Within MACE-MPA-0 (machine-learned potential), Ta3Nb3Pt2 (Pmm2) is found to have a minimum optical phonon frequency ω_min at the Γ point (imaginary modes negative) of 68.35 1/cm.

Na2SrThBr8 (P2/m) was studied in r²SCAN+rVV10, where its energy offset between the first and second valence bands equals 0.11 eV.

Within r²SCAN+U, ScGeMoO6 (#102) (T/K = 300) is found to have an upper cut-off frequency enclosing 50% of the integrated spectral thermal conductivity κ(ω) of 91 1/cm and an upper cut-off frequency enclosing 90% of the integrated spectral thermal conductivity κ(ω) of 240 1/cm.

Within r²SCAN + SOC, ZnNi14Nb (#123) is found to have a magneto-crystalline anisotropy energy E_MCA of 0.024 meV per magnetic atom, a magnetic hardness parameter √(K/(μ₀M_s²)) of 1.25, a theoretical limit of the magnetic energy product (BH)_max of 42 kJ/m³ and a net spin magnetization of 0.46 T.

GaZnMn6Nb6Si4 (#143) was studied in DFT (r2SCAN), where its site magnetic moment (max.) equals 3.31 μB, its saturation magnetic polarisation Js equals 0.74 T, its Fermi-level spin polarization magnitude equals 41 % and its FM stabilisation energy against the most favourable competing order equals 32 meV per magnetic atom.

Within r²SCAN+rVV10, Bi2Ga3Ba2 (#12) is found to have an unscreened free-electron (Drude) plasma energy of 3.48 eV, a minimum Drude plasma frequency over polarization directions of 1.78 eV, a lowest volume plasmon energy Ep of 10.79 eV, a solar absorptance αs (opaque) of 51 %, a visible light transmission (VLT) through a 10 nm film of 26 % and a width of the energy range where the principal components of Re ε differ in sign of 0.20 eV.

Within r²SCAN+rVV10, VAcCsS4 (#11) is found to have a conduction-band effective mass of 43.00 m0.

Within DFT (r2SCAN), Rh3Ir2Cu (P4/mmm) is found to have a reflectance (λ = 450 nm) of 74 %, a reflectance (λ = 550 nm) of 79 %, a reflectance (λ = 633 nm) of 78 % and a reflectance (λ = 650 nm) of 78 %.

Within DFT (r2SCAN), ordered Cs0.25K0.5Li0.25H (#63) is found to have a mh* (∥ a) of 2.5 m0, a hole eff. mass (c direction) of 4.3 m0 and a hole effective mass along b of 4.8 m0.

LiZn4P3 (R-3m) was studied in DFT (r2SCAN), where its distance to the convex hull equals 31 meV per atom, its cohesion energy equals 2.59 eV/atom and its mass per unit volume equals 4.32 g cm⁻³.

hP12-WB2 (P63/mmc) was studied in DFT (r2SCAN), where its modulus of elasticity in shear equals 239 GPa, its E equals 581 GPa, its Poisson's ratio ν equals 0.21, its mass per unit volume equals 12.5 g cm⁻³, its inverse volume compressibility equals 335 GPa and its elastic anisotropy (universal index) equals 0.02. Measurements on it find a bulk modulus of 349 GPa (powder, ultrasonic). Measurements on WB2 (hexagonal) find a density of 12.75 g/cm³.

Within hybrid DFT (HSE06), SnAl2Na2O6 (#162) is found to have a calculated energy band gap of 5.7 eV.